First-principles data

1. PrLuSe$_3$ (Cmcm), on the r2SCAN+rVV10 structure: an optimally tuned hybrid (remark: 4f levels left out) calculated electronic band gap 1.4 eV; vs experimental value: optical gap 1.56 eV (at an unstated temperature, by diffuse reflectance)
2. (100) beta-K2SO4-type Cs$_2$ZnCl$_4$ surface, outermost layer Cl, subsurface Cs, from the bulk band edges: HSE06 CBM depth below vacuum 0.9 eV
3. SrPb$_3$I$_8$ (R$\bar{3}$m): r2SCAN+rVV10 occupation n_6s per Pb atom 2.0, VBM-referenced center of mass of the occupied Pb 6s partial DOS -6.81 eV, occupation n_6p per Pb atom 1.6, occupation n_5p per I atom 5.4, VBM-referenced center of mass of the occupied I 5p partial DOS -1.42 eV
4. Au2Tl2I3Br5 (P1), +3% biaxial strain in the (001) plane, other dimensions held: DD-r2SCANH calculated E$_g$^dir 1.803 eV
5. TaW$_3$Mo$_4$Ru$_4$Pt$_4$ (Immm): HSE06 calculated electronic band gap 0.0 eV
6. lithium manganese uranium selenide Li₃Mn₂USe₆ (C2/m, monoclinic): HSE06 calculated direct band gap 1.19 eV
7. Ti$_3$Co$_2$Cu (P4/mmm): EAM (force field) volume 14 Å^3/atom
8. Ca$_5$Pd$_4$Ag (P4/mmm): r2SCAN hyperbolic bandwidth 0.00 eV, average interband dielectric loss factor ε″ over the 800–2500 nm band 41
9. BaPtAuSb$_2$ (P2$_1$/m): r2SCAN+rVV10 average interband dielectric loss factor ε″ over the 800–2500 nm band 28
10. YbRu$_2$P$_2$ (I4/mmm): r2SCAN (remark: metallic, and in good metals electrons carry most of the heat) ratio of bulk to shear moduli (K/G) 1.44, longitudinal sound velocity 5.45 km s⁻¹, v$_t$ 3.27 km s⁻¹, Debye-averaged speed of sound 3.62 km s⁻¹, θ$_{Debye}$ 431 K, κ$_{ph}$,min 1.1 W m⁻¹ K⁻¹
11. Sc$_3$ZnGa (Cmcm): r2SCAN magnitude of the Ga quadrupole coupling constant 1.55 MHz, Ga NQR frequency ν$_{NQR}$ (highest line) 0.784 MHz
12. CsAgSiAs$_2$ (Cmme): r2SCAN+rVV10 effective hole mass parallel to a 0.12 m_0, hole effective mass along [010] 1.4 m_0, m$_h$* along c 2.3 m_0
13. Ti$_4$MoC$_5$ (R$\bar{3}$m): r2SCAN density 5.68 g/cm³, signed distance to the hull of all other phases (positive above) 48 meV/atom, cohesive energy per atom 7.04 eV atom⁻¹, total density of states (TDOS) at E$_F$ 0.21 per eV per atom
14. frankdicksonite (BaF$_2$), conduction electrons: r2SCAN with spin–orbit coupling Seebeck coefficient (1e+18 cm⁻³ doping, 300 K) -406 μV/K, Seebeck coefficient (1e+19 cm⁻³ doping, 300 K) -215 μV/K, Seebeck coefficient (1e+20 cm⁻³ doping, 300 K) -70 μV/K, Seebeck coefficient (1e+21 cm⁻³ doping, 300 K) -56 μV/K
15. Sc$_2$Hf$_3$N$_4$ (P$\bar{3}$m1), neutral V$_{Hf}$ center, site 1a at 0 0 0, Hf-rich: r2SCAN formation energy without structural relaxation 5.62 eV, net magnetic moment change Δμ 0.0 μB
16. (110) Ta$_5$As$_4$ surface (I4/m), outermost layer TaAs, subsurface As: r2SCAN work function 4.0 eV
17. Y2RhSb (P21/m): r2SCAN elastic constant C$_{46}$ 2.0 GPa
18. Sb$_{31}$Te$_{69}$ glass (at.%): r2SCAN+rVV10 (remark: a learned potential made the glass; this method failed its lab check; its conductivities tend to be low) AF thermal conductivity at 100 K 0.151 W m⁻¹ K⁻¹, AF thermal conductivity at 150 K 0.157 W m⁻¹ K⁻¹, AF thermal conductivity at 200 K 0.160 W m⁻¹ K⁻¹, AF thermal conductivity at 250 K 0.161 W m⁻¹ K⁻¹, AF thermal conductivity at 400 K 0.162 W m⁻¹ K⁻¹, AF thermal conductivity at 500 K 0.163 W m⁻¹ K⁻¹
19. SrLaSbTe (R3m): r2SCAN+rVV10 modulus of elasticity in shear 26.9 GPa, tensile modulus 67.1 GPa, Poisson's ratio ν 0.25, density 5.46 g/cm³, incompressibility K 43.9 GPa, universal anisotropy index A^U 0.99
20. RbFeF$_4$ (Pbcm): r2SCAN+U T$_N$ 139 K, MFA critical temperature T$_c$ 304 K, Curie-Weiss temperature θ$_{CW}$ -310 K, bandwidth of spin-wave excitations 31 meV, maximum spin-wave velocity 14 km s⁻¹, smallest spin wave velocity 1.7 km s⁻¹; vs experimental value: RbFeF4 (phase not stated): Néel temperature 133.8 K (single crystal, Mössbauer spectroscopy)
21. Ni$_2$Rh$_3$Ir (P4/mmm): r2SCAN magnetization M 0.0 Bohr magnetons per atom
22. Ca$_2$RuCu$_3$O$_6$ (C2/m): MACE-MPA-0 (machine-learned potential) (remark: without LO-TO splitting) highest Γ-point phonon frequency 576 cm^-1
23. LaNiAg (Cmcm): r2SCAN root mean square electron velocity on the Fermi surface 0.42 ×10⁶ m/s, logarithmic average phonon frequency ω$_{log}$ 10 meV, coupling-weighted RMS phonon energy 12 meV, electron-phonon coupling constant λ times mean square phonon energy 77 meV², phonon energy at which the cumulative electron-phonon coupling λ(ω) reaches half its total 11 meV, ħω_max 23 meV
24. LaNiO$_6$At (P312): LC-ωPBE (remark: doubtful) calculated largest energy gap near the Fermi level 6.051 eV